Computed values

r²SCAN predicts that Sr2Rh3PtGa4 [P-4m2] has a Rh 4d orbital occupancy per atom of 8.5, a centroid of the occupied Rh 4d PDOS (EF = 0) of -2.35 eV, a Pt 5d orbital occupancy per atom of 9.1, a centroid of the occupied Pt 5d PDOS (EF = 0) of -3.60 eV, a Ga 4s orbital occupancy per atom of 1.3 and a centroid of the occupied Ga 4s PDOS (EF = 0) of -6.75 eV.
r²SCAN predicts that tetragonal ZnPd12Cr3 [P4/mmm] has an electric field gradient (EFG) Vzz at zinc nuclei of 0.24 ×10²¹ V/m², an electric field gradient asymmetry η at the zinc nucleus of 0.00, a Zn NQCC (absolute value) of 0.707 MHz and a highest zero-field quadrupole resonance frequency of the Zn nuclei of 0.212 MHz.
r²SCAN gives hexagonal InHo2 (0001) [P63/mmc] (terminated by Ho over HoIn) an E_vac − EF of 2.6 eV.
As measured, CO2 (Pa-3) has a volume of 14.82 Å³/atom (150 K, diffraction). PBEsol+D3 gives tetragonal CO2 [P42/mnm] a volume of 14 A^3/atom.
r²SCAN predicts that antifluorite Na2Te has a net magnetic moment μ of 0.0 μB per atom.
r²SCAN+rVV10 shifted to the HSE06 gap gives orthorhombic NiCs2P2 [Cmcm] a refractive index at 589 nm for light polarized along a of 2.81, a nb(589 nm) of 2.93 and a real part of the refractive index for E ∥ c at 589 nm of 3.59.
r²SCAN predicts that tetragonal CuRuHfSc [P4mm] has a color coordinate L* of 74, a CIE 1976 a* coordinate of 1, a b* value of 3 and a C* of 3.
r²SCAN+U predicts that monoclinic Mn3Hg2O8 [C2/m] (at 300 K) has a size of cubic forces relative to harmonic forces in per cent for classical thermal motion of 14, a four-phonon percentage of the total scattering rate of heat-carrying phonons of 7 and a percentage of κ_lat carried by phonon coherences of 6.
r²SCAN gives tetragonal Mo2ThSi2C [P4/mmm] an average Bader volume of Th of 20.9 Å³, an average Bader volume of Mo of 14.7 Å³, an average Bader volume of Si of 17.6 Å³ and an average Bader volume of C of 10.6 Å³.
r²SCAN+rVV10 gives cubic Sr3PBr3 [I4132] (at 300 K) a monoisotopic lattice thermal conductivity of 1.5 W/(m K), a heat capacity at constant volume (Cv) of 1.18 MJ/(m³ K), a heat-capacity-weighted anharmonic phonon linewidth as a percentage of frequency of 1.4 and a size of cubic forces relative to harmonic forces in per cent for classical thermal motion of 22.
r²SCAN+rVV10 with HSE06 band edges gives a PtSSe/PtSe2 van der Waals heterostructure a CBO (top layer − the bottom layer) of 0.207 eV.
r²SCAN with HSE06 band edges predicts that a Ti_Al center in wurtzite AlAs [P63mc] has a number of singly occupied orbitals in the +1 charge state of 0.00, a number of singly occupied orbitals in the 0 charge state of 1 and a number of singly occupied orbitals in the -1 charge state of 2.
r²SCAN predicts that tetragonal MnCuRbSe2 [I-4m2] has an energy above hull (E_hull) of 0.0 meV/atom, an atomization energy per atom of 3.55 eV atom⁻¹ and a ρ of 5.00 g/cm3.
r²SCAN gives orthorhombic CuLa (101) [Pnma] an E_vac − EF of 2.4 eV.
r²SCAN predicts that monoclinic Bi2Sn3In7 [P2/m] has an absorption cross section per particle volume (C_abs/V) for a small sphere immersed in water, 400 to 700 nm of 6.2 μm²/μm³ and an absorption cross section per particle volume (C_abs/V) for a small sphere immersed in water, 700 to 1350 nm of 1.4 μm²/μm³.
r²SCAN predicts that monoclinic TlH2PO3Se [Cm] has a NN H–O separation of 1.01 angstrom, a NN P–O separation of 1.53 angstrom, a NN P–Se separation of 2.15 angstrom and a NN Tl–O separation of 2.91 angstrom.